DFT results

| formula | symmetry | case | method | remark | result | observed |
|---|---|---|---|---|---|---|
| AgCu<sub>5</sub>Sn<sub>2</sub> | Pmm2, no. 25 | - | r²SCAN | - | formation energy per atom 0.06 eV atom⁻¹ | - |
| CaY<sub>2</sub>Zn | P4/mmm, no. 123 | - | r²SCAN | - | real part of the dielectric constant at a wavelength of 633 nm -7.1; imaginary part of the dielectric function at 633 nm 17 | - |
| Pd₂CeAs₂ | I4/mmm | - | r²SCAN | - | Ce 5d projected DOS at the Fermi level (states/eV per Ce atom) 0.31; Ce 4f projected DOS at the Fermi level (states/eV per Ce atom) 0.35; Pd 4d projected DOS at the Fermi level (states/eV per Pd atom) 0.17; As 4s projected DOS at the Fermi level (states/eV per As atom) 0.031; As 4p projected DOS at the Fermi level (states/eV per As atom) 0.20 | - |
| C<sub>22</sub>H<sub>14</sub> | P2<sub>1</sub>, no. 4 | C-site B (B<sub>C</sub>), Wyckoff position 2a (0.18, 0.66, 0.23) | r2SCAN+rVV10 with HSE06 band edges | - | acceptor level (0/-) above E<sub>v</sub> 1.12 eV; acceptor level (0/-) below E<sub>c</sub> 1.84 eV | - |
| alpha-CuInSe<sub>2</sub> | - | - | r²SCAN | - | Cu 3d projected DOS at the Fermi level (states/eV per Cu atom) 0.004; In 5s projected DOS at the Fermi level (states/eV per In atom) 0.00; In 5p projected DOS at the Fermi level (states/eV per In atom) 0.00; Se 4p projected DOS at the Fermi level (states/eV per Se atom) 0.002 | - |
| MgZrN<sub>2</sub> | R-3m, no. 166 | Zr-site Ni (Ni<sub>Zr</sub>), under the most favorable growth conditions for the defect | r2SCAN with HSE06 band edges | further charges may be stable | defect formation enthalpy with the Fermi energy at midgap 3.40 eV | - |
| Y<sub>4</sub>Se<sub>3</sub>OF<sub>4</sub> | I4mm, no. 107 | - | GGA-PBEsol | - | atomic volume 17.0 Å³ per atom | - |
| Ta8Sn | I4/mmm | (100) surface, 19.6 Å film | r2SCAN+SOC | - | DOS within ~0.2 eV of E<sub>F</sub> 1.011 states/eV per atom | - |
| rock-salt ScN | Fm-3m, no. 225 | - | r²SCAN | - | calculated smallest valence-to-conduction band separation at the same k-point 1.29 eV | smallest direct gap 2.1 eV (rock-salt) |
| Zn<sub>3</sub>MnSe<sub>4</sub> | I-42m, no. 121 | - | r²SCAN | - | m<sub>h</sub> (∥ ab) 1.4 mₑ; hole effective mass along c 0.69 mₑ | - |
| melt-quenched amorphous Ti<sub>20.9</sub>Hf<sub>4.6</sub>Nb<sub>4.2</sub>Si<sub>2.9</sub>O<sub>67.4</sub> | - | - | r²SCAN | a learned potential made the glass | static relative permittivity ε<sub>r</sub> 22.931 | - |
| double perovskite Ba<sub>2</sub>YSbO<sub>6</sub> | Fm-3m, no. 225 | mobile electrons | HSE06 with spin–orbit coupling | - | S (900 K, doping 1e+18 cm⁻³) -556 uV/K; S (900 K, doping 1e+19 cm⁻³) -361 uV/K; S (900 K, doping 1e+20 cm⁻³) -197 uV/K; S (900 K, doping 1e+21 cm⁻³) -105 uV/K | - |
| LaSn<sub>3</sub> (100) [Pm-3m] on top of MgTi<sub>2</sub>O<sub>5</sub> (001) [Cmcm] | - | - | r2SCAN+rVV10 | this method failed a lab check: work of separation | work of separation W<sub>sep</sub> 1.31 J m-2 | - |
| BaSiO<sub>3</sub> | P2<sub>1</sub>2<sub>1</sub>2<sub>1</sub>, no. 19 | (100) biaxial strain, ε = -3.6% | GGA-PBEsol | - | calculated lowest direct bandgap 4.999 eV | - |
| CaCdSn<sub>2</sub>O<sub>6</sub> | Imm2, no. 44 | - | GGA-PBEsol | - | bulk modulus B 165 GPa | - |
| B20 FeGe | - | - | BLYP | - | spin moment per Fe atom 1.21 Bohr magnetons | ordered moment 1 μB (for Fe) |
| LiSbS<sub>2</sub> | C2/c, no. 15 | p-type conduction | r2SCAN with spin–orbit coupling | The undoped crystal's own electrons and holes change the coefficient by 10 μV/K or more up to 10¹⁸ per cm³ at 600 K and up to 10¹⁹ at 900 K, and the second set's often at heavier doping and lower temperature too. Those values hang on the gap, and on giving electrons and holes the same relaxation time. r2SCAN usually makes a gap too narrow. HSE06 gives these bands a gap of 0.92 eV | S (900 K, doping 1e+18 cm⁻³) 42 uV/K; S (900 K, doping 1e+19 cm⁻³) 276 uV/K; S (900 K, doping 1e+20 cm⁻³) 140 uV/K | - |
| YOF | Pnma, no. 62 | p-type conduction | HSE06 with spin–orbit coupling | - | S (900 K, doping 1e+18 cm⁻³) 858 uV/K; S (900 K, doping 1e+19 cm⁻³) 660 uV/K; S (900 K, doping 1e+20 cm⁻³) 462 uV/K; S (900 K, doping 1e+21 cm⁻³) 268 uV/K | - |
| Ba3(BO3)2 | R-3c | electrons | HSE06 with spin–orbit coupling | - | S (900 K, doping 1e+18 cm⁻³) -649 uV/K; S (900 K, doping 1e+19 cm⁻³) -453 uV/K; S (900 K, doping 1e+20 cm⁻³) -276 uV/K; S (900 K, doping 1e+21 cm⁻³) -148 uV/K | - |
| Au2(SeO3)2(SeO4) | Cmc21 | N on O's site, site 8b at 0.17 0.28 0.54 | r2SCAN+rVV10 with HSE06 band edges | further charges may be stable | donor level (+/0) above E<sub>v</sub> 1.75 eV; donor level (+/0) below E<sub>c</sub> 0.92 eV | - |
| C6Al2Cl10N2S4 | P-1 | +2% uniaxial strain along [001], other dimensions held | r2SCAN+D3(BJ) | doubtful | electron effective mass m* 2.33 mₑ | - |
| YZr2Ni3InBi2 | Imm2 | - | r2SCAN+rVV10 | - | atomic volume 20.3 Å³ per atom | - |
| Cs<sub>3</sub>PbMn<sub>2</sub>Br<sub>9</sub> | P-3m1, no. 164 | - | r2SCAN+U+rVV10 | - | magnetic moment 0.00 μB/atom | - |
| FeNi8 | I4/mmm | dilute Cu solute | r²SCAN | it replaces Ni | solution enthalpy at the solid solubility limit 0.28 eV; ΔV 0.9 Å³ per solute atom | - |